rutile SnO2 [P4_2/mnm], vacancy–vacancy defect pair (V_O–V_Sn); PBE0 (remark: v_O–v_Sn can rearrange into a lower defect; v_Sn can rearrange into a lower defect); binding energy (> 0 is attractive) for V_O^2+ + V_Sn^3- -> (V_O–V_Sn)^1-: 4.28 eV; binding energy (> 0 is attractive) for V_O^1+ + V_Sn^3- -> (V_O–V_Sn)^2-: 4.76 eV
ScIr3Si7 [R-3c]; r²SCAN with spin–orbit coupling (remark: The undoped crystal's own electrons and holes change the coefficient by 10 μV/K or more up to 10²⁰ per cm³ at 300 K, up to 10²⁰ at 600 K and up to 10²⁰ at 900 K, and the second set's often at heavier doping and lower temperature too. Those values, of which some even have their sign reversed, hang on the overlap, and on giving electrons and holes the same relaxation time. HSE06 gives these bands no gap); undoped conductivity σ divided by scattering time τ at 300 K: 12 ×10¹⁸ per Ω m s; undoped conductivity σ divided by scattering time τ at 600 K: 13 ×10¹⁸ per Ω m s; undoped conductivity σ divided by scattering time τ at 900 K: 16 ×10¹⁸ per Ω m s
Pd3Te (1 1 0) surface [I-4], 14.4 Å film; r²SCAN; surface energy: 0.61 J m⁻²
La2Ir2Al3 [C2/m]; r²SCAN (remark: metallic, and in good metals electrons carry most of the heat); bulk-to-shear modulus ratio: 2.47; compressional wave velocity: 4.36 km/s; vt: 2.24 km/s; vm: 2.51 km/s; Debye temperature TD: 271 K; theoretical minimum κL: 0.65 W/(m K)
Y3Mn4Ge4 [Immm]; r²SCAN; elastic stiffness C11: 176 GPa; elastic stiffness C12: 61.2 GPa; elastic stiffness C13: 39.7 GPa; elastic stiffness C22: 141 GPa; elastic stiffness C23: 37.4 GPa; elastic stiffness C33: 194 GPa
Sr5Ge2Sb [I4/mcm]; r²SCAN; number of electrons per f.u. not assigned to any atom: 0.35
Fm-3m Cu(110) on F-43m BP(110); r²SCAN+rVV10; shortest interatomic distance across the interface: 2.09 Å; interfacial dipole shift: -0.904 eV
CaFeO(AsO4) [P2_12_12_1]; HSE06; calculated smallest direct gap: 3.38 eV
BiIn2Se4 [Imma]; HSE06; calculated E_gap with SO coupling: 0.00 eV
Ti2Mn2Sn [Cmmm]; r²SCAN; imaginary part of the interband dielectric function at 0.5 eV: 59; imaginary part of the interband dielectric function at 0.75 eV: 48; imaginary part of the interband dielectric function at 1 eV: 35; imaginary part of the interband dielectric function at 1.25 eV: 30; imaginary part of the interband dielectric function at 1.5 eV: 21; imaginary part of the interband dielectric function at 2 eV: 17
KYHP3O10 [P-1]; r²SCAN; bulk-to-shear modulus ratio: 1.58; compressional wave velocity: 5.19 km/s; vt: 3.04 km/s; vm: 3.37 km/s; Debye temperature TD: 429 K; theoretical minimum κL: 1.1 W/(m K)
Ba2YO3F [P4/nmm]; r²SCAN; Fröhlich α (electrons): 5.56; average longitudinal optical (LO) phonon energy: 33 meV
LiFeF4 [I-4]; HSE06; softest optical mode frequency at q = 0 (negative if unstable): 22.01 1/cm
alpha-CoV2O6; r²SCAN+U; net spin moment: 0.00 μB per atom [experimental value: saturation moment per atom = 0.5 μB (powder, in a saturating field, 2 K, SQUID-VSM)]
Ni3Ga2Al [P-3m1]; r²SCAN; Ni 3d partial density of states at the Fermi level per eV per Ni atom: 0.49; Ga 4s partial density of states at the Fermi level per eV per Ga atom: 0.048; Ga 4p partial density of states at the Fermi level per eV per Ga atom: 0.24; Al 3p partial density of states at the Fermi level per eV per Al atom: 0.22
ZnGa2Se4(100) (I-4) on a GaAs(100) (F-43m) substrate; r²SCAN+rVV10; shortest interatomic distance across the interface: 2.41 Å
AgVBr4 [C2/c]; r²SCAN+U+rVV10 shifted to the HSE06 gap; calculated optical absorption onset relative to Eg: 0.15 eV; direct absorption edge (α = 10 μm⁻¹): 2.14 eV; photovoltaic efficiency limit of a 0.5 μm film from direct optical transitions: 20.6 %
Mg6CoMnO8 [P4/mmm]; HSE06; maximum absolute site-projected moment within Mn spheres: 4.15 μB; maximum absolute site-projected moment within Co spheres: 2.57 μB
Tl2CdSnTe4 [I-42m]; r²SCAN (remark: signs depend on the cell's orientation); d14 coefficient for second-harmonic generation: -84.5 pm/V
ZnSe(001) covered by TiPt3; r²SCAN; interface energy: 1.25 J m⁻²
MoSi2-type Cr2Al, +2% uniaxial strain along [100]; PET-MAD-S 1.6 (machine-learned potential); volume: 12.5 Å3/atom
YAgZn [C2/m]; r²SCAN; volume-normalised absorption cross-section of a small spherical particle in water over 400–700 nm: 29 μm²/μm³; volume-normalised absorption cross-section of a small spherical particle in water over 700–1350 nm: 4.8 μm²/μm³
Fe4O(PO4)2 [P2_1/c]; r²SCAN+U; volume: 11.3 Å3/atom [experimental value: volume = 11.23 Å³/atom (diffraction)]
Sc2Mg2PtAuZn2 [P-4m2]; r²SCAN; real part of the dielectric function at 633 nm: -5.7; imaginary dielectric function ε2(633 nm): 7.0
Co2GaGe2 [P-3m1], (0001) surface, 4.7 Å film; HSE06; near-Fermi-level density of states (DOS, window half-width ≈ 0.2 eV): 0.268 states/eV per atom
PdIn6Ga2O8 [Fm-3m]; r²SCAN; energy separation ΔE to the next valence band: 0.00 eV
NiPtCu6 [P4/nmm]; SG4; volume: 11.7 Å3/atom
C6H2F2N2O [P2_12_12_1]; r²SCAN+rVV10 (remark: doubtful: it includes the strain energy of another functional's geometry); formation energy from the elements: -0.19 eV atom⁻¹
La2Ni4Ge3P [P4mm]; r²SCAN; La 5d orbital occupancy per atom: 2.3; band center ε_5d − EF of occupied La states: -2.84 eV; La 4f orbital occupancy per atom: 0.2; band center ε_4f − EF of occupied La states: -2.10 eV; Ni 3d orbital occupancy per atom: 8.9; band center ε_3d − EF of occupied Ni states: -1.98 eV
HgGeS [P3m1]; r²SCAN+rVV10; bulk-to-shear modulus ratio: 3.04; compressional wave velocity: 2.32 km/s; vt: 1.11 km/s; vm: 1.25 km/s; Debye temperature TD: 127 K; theoretical minimum κL: 0.30 W/(m K)
AgPtRhO4 [Imma], (110) surface; r²SCAN; VBM depth below vacuum: 5.16 eV
Zr2BS [R-3m]; r²SCAN; volume-normalised absorption cross-section of a small spherical particle in water over 400–700 nm: 14 μm²/μm³; volume-normalised absorption cross-section of a small spherical particle in water over 700–1350 nm: 8.6 μm²/μm³